Computed values

hybrid DFT (HSE06) predicts that Na5InBr6 (C2/m) has a computed band gap of 3.88 eV. r2SCAN+rVV10 predicts that STeZr (P3m1) has an absorption of a small sphere in water (400 to 700 nm) of 18 μm²/μm³ and an absorption of a small sphere in water (700 to 1350 nm) of 2.1 μm²/μm³. DFT (r2SCAN) gives Cs3NO3 (I4cm) a mean Bader charge (Cs) of 0.80 e, a mean Bader charge (N) of 0.43 e and a mean Bader charge (O) of -0.95 e. DFT (PBEsol) predicts that Cu2NaTe2Tl (P-3m1) has a bulk modulus of 39 GPa. DFT (r2SCAN) gives C3Ta2Zr (Immm) a resistivity times mean free path along worst axis of 10.6 ×10⁻¹⁶ Ω m². BLYP gives marcasite-type iron diselenide (Pnnm) a bulk modulus of 97 GPa. When it is measured, the bulk modulus is 121.6 GPa (marcasite-type orthorhombic, single crystal, 300 K, single-crystal X-ray microdiffraction in diamond anvil cell). hybrid DFT (HSE06) predicts that Mn3GeBr8 (R-3m) has a sizes of the largest moments within atomic spheres (Mn) of 4.57 μB. DFT (r2SCAN) predicts that Bi2Nb3S6 (P63/mcm) has a resistivity times mean free path along worst axis of 52.5 ×10⁻¹⁶ Ω m². r2SCAN + spin-orbit coupling gives CuO6PdY2 (P21/c) an orbital moments (spins along [0.64 0 1], Cu) of 0.010 μB, an orbital moments (spins along [0.64 0 1], Pd) of 0.000 μB, an orbital moments (spins along b, Cu) of 0.056 μB and an orbital moments (spins along b, Pd) of 0.003 μB. DFT (r2SCAN) predicts that stannite CZTS has a volume of 19.8 Å³ per atom. Experiment gives Cu2ZnSnS4 (I-4) a volume of 20.02 Å³/atom (293 K, diffraction). r2SCAN+rVV10 predicts that GaInSSe3Zn (P1) has an electron effective mass of 0.19 electron masses. r2SCAN with HSE06 band edges predicts that Al_Si in niocalite (Ca7FNbO17Si4) (2a position (0.03, 0.43, 0.45), optimal growth conditions for forming this defect) has a formation energy with Fermi level at valence band top (charge 0) of 1.86 eV and a formation energy with Fermi level at valence band top (charge -1) of 2.97 eV. r2SCAN+rVV10 gives the (001) surface of Y6Al3O2 (I4/mmm) a work function of 2.97 eV. DFT (r2SCAN) predicts that CoIrLi2Sn2Zr2 (P-4m2) has an electron density of states mass of 2.7 m_e, an effective density of conduction states at 300 K of 1.1e+20 per cm³, a distance to the next conduction band of 0.54 eV, a hole mass of 1.3 m_e, a hole density of states mass of 2.3 m_e and an effective density of valence states at 300 K of 8.7e+19 per cm³. r2SCAN+U gives CaCrO3 (Pnma) an electron mass (along b) of 7.8 m_e, an electron mass (along c) of 8.9 m_e and an electron mass (along a) of 15 m_e. HSE06 + spin-orbit coupling gives electrons in ordered Cd0.8Zn0.2S (R3m) a highest power factor over relaxation time (300 K) of 1.7 ×10¹⁰ W/(m K² s), a highest power factor over relaxation time (600 K) of 4.6 ×10¹⁰ W/(m K² s) and a highest power factor over relaxation time (900 K) of 8.3 ×10¹⁰ W/(m K² s). r2SCAN+rVV10 predicts that KLiZn2Cl6 (C2/c) has a hole mass (at 18° from a) of 4.7 m_e, a hole mass (at 18° from the normal to the ab plane) of 8.2 m_e and a hole mass (along b) of 16 m_e. r2SCAN+rVV10 gives P4S3 (Pnma) an electron effective mass of 1.30 electron masses. r2SCAN with HSE06's shift predicts that amorphous Hf0.58Al0.42O0.84N0.633 (remark: a learned potential made the glass) has a computed Tauc gap of 3.632 eV and a refractive index at 633 nm of 2.239. DFT (r2SCAN) gives AuLaMgP2 (P3m1) (calculated at 300 K) a median free path (heat carriers) of 34 nm, a median speed (heat carriers) of 2.1 km/s and a median lifetime (heat carriers) of 19 ps. r2SCAN, with HSE06's ε∞ gives terbium manganite (Pnma) a static dielectric constant of 17.3. Measurements on it find a static permittivity of 18.33 (single crystal, along b, 5 K, infrared reflectivity). r2SCAN+rVV10 predicts that KLi2NpBr6 (R3) has a volume of 29.3 Å³ per atom. hybrid DFT (HSE06) gives MgYAu2Cd2 (P-3m1) (+0.5% biaxial strain in the (0001) plane) a density of states within about 0.2 eV of the Fermi level of 0.400 states/eV per atom, an energy relative to the unstrained cell of 0.621 meV/atom and a mean in-plane stress, positive in tension of 0.980 GPa. hybrid DFT (HSE06) predicts that Nb_Hf in ordered Hf0.5Ti0.5O2 (P-1) has a transition level above valence band (+1/0) of 3.74 eV, a transition level below conduction band (+1/0) of 1.22 eV, a transition level above valence band (0/-1) of 4.30 eV and a transition level below conduction band (0/-1) of 0.65 eV. DFT (r2SCAN) predicts that PdY3Zn2 (P4/mmm) has a shear modulus of 36.4 GPa, a Young's modulus of 93.9 GPa, a Poisson ratio of 0.29, a density of 6.30 g/cm³, a hydrostatic bulk modulus of 73.9 GPa and a universal anisotropy index of 0.11. DFT (PBEsol) predicts that La7O12Y (Pm) (at 3 GPa) has a median energy of the optical transitions of 8.101 eV. MACE-MPA-0 (machine-learned potential) gives Ge4NiPd5 (Pm) (ε_[100] = -0.75%, uniaxial) an energy relative to the unstrained cell of 0.068 meV/atom and a uniaxial stress, positive in tension of -0.176 GPa. Boltzmann equation in the hybrid HSE06, with Al's mass set to 181 gives AlCa3N3 (P21/c) (temperature: 300, mass of: Al, mass: 181.0) a mean lattice thermal conductivity at 300 K by the Boltzmann equation in HSE06, with one element's mass changed of 3.34 W/(m K), a lattice thermal conductivity in its best direction at 300 K by the Boltzmann equation in HSE06, with one element's mass changed of 3.47 W/(m K), a lattice thermal conductivity in its worst direction at 300 K by the Boltzmann equation in HSE06, with one element's mass changed of 3.27 W/(m K), a ratio of the best direction's lattice thermal conductivity to the worst's at 300 K by the Boltzmann equation in HSE06, with one element's mass changed of 1.06, a mean lattice thermal conductivity with one isotope of each element at 300 K by the Boltzmann equation in HSE06, with one element's mass changed of 3.35 W/(m K) and a mean width of the phonons, as a share of their frequency, at 300 K by the Boltzmann equation in HSE06, with one element's mass changed of 2.56 %. HSE06 + spin-orbit coupling predicts that electrons in Ba3S6Sc2 (I4/mmm) has a Seebeck coefficient at 300 K (doping 1e+18 per cm³) of -518 μV/K, a Seebeck coefficient at 300 K (doping 1e+19 per cm³) of -319 μV/K, a Seebeck coefficient at 300 K (doping 1e+20 per cm³) of -125 μV/K and a Seebeck coefficient at 300 K (doping 1e+21 per cm³) of -19 μV/K. DFT (r2SCAN) gives CoIrMo2 (Pmm2) a sizes of spin moments (with spin-orbit coupling, Co) of 1.47 μB. DFT (r2SCAN) gives Bi2Hf3Pd4Sb2 (I-42m) an electron effective mass of 0.25 electron masses. DFT (r2SCAN) predicts that Sc2PdGa9 (P4/mmm) has an interband ε2 (0.5 eV) of 80, an interband ε2 (0.75 eV) of 71, an interband ε2 (1 eV) of 72, an interband ε2 (1.25 eV) of 57, an interband ε2 (1.5 eV) of 49 and an interband ε2 (2 eV) of 36.